According to GGA-PBE, Hf3MoN4 (space group P-6m2) has a cell volume per atom of 11.3 A^3/atom.

At the GGA-PBE level, Y3TlZnP4 (space group P-43m) shows a cell volume per atom of 30.2 A^3/atom.

At the GGA-PBEsol level, CdPbSeTe (space group R3m, no. 160) shows a cell volume per atom of 27.4 A^3/atom.

According to r²SCAN, AgAuBr2 (space group C2, no. 5) has a cell volume per atom of 29.2 A^3/atom.

According to GGA-PBEsol, C2SiW (space group R3m, no. 160) has a cell volume per atom of 11.5 A^3/atom.

According to r²SCAN, Tl2SnF6 (space group P-3m1) has a cell volume per atom of 16.9 A^3/atom.

According to GGA-PBEsol, PbSb (space group P-6m2, no. 187) has a cell volume per atom of 28.1 A^3/atom.

At the GGA-PBEsol level, sodium sulfate-V (biaxially strained by +3% in the (001) plane) shows a cell volume per atom of 13.4 A^3/atom. As measured, unstrained Na2SO4 (Fddd) has a volume of 12.67 Å³/atom (diffraction).

At the GGA-PBE level, calcium bromide chloride (CaBrCl) (space group Cmmm, no. 65) shows a cell volume per atom of 31.7 A^3/atom.

According to r²SCAN, B4KTa (space group P6/mmm, no. 191) has a cell volume per atom of 11.3 A^3/atom.

According to GGA-PBEsol, AgAuS (space group Cmcm, no. 63) has a cell volume per atom of 19.9 A^3/atom.

At the HSEsol level, BaO4PTl (space group Pnma, no. 62) shows a cell volume per atom of 16.6 A^3/atom.

According to r²SCAN, InS (space group I4/mcm) (at 2 GPa) has a cell volume per atom of 24.2 A^3/atom. In experiments on InS (Pnnm) at ambient pressure, the volume is 23.29 Å³/atom (diffraction).

At the r²SCAN level, InSr2 (space group Pnma, no. 62) shows a cell volume per atom of 39.4 A^3/atom.

At the r2SCAN+rVV10 level, Br4Rb2Sn (space group Cmce, no. 64) shows a cell volume per atom of 39.2 A^3/atom.

At the r2SCAN+rVV10 level, At6Cs2Pt (space group Fm-3m, no. 225) shows a cell volume per atom of 43.1 A^3/atom.